PBE predicts that rutile germanium dioxide has a calculated band gap of 1.14 eV. As measured, it has a band gap of 4.68 eV (rutile, 10 K, optical absorption).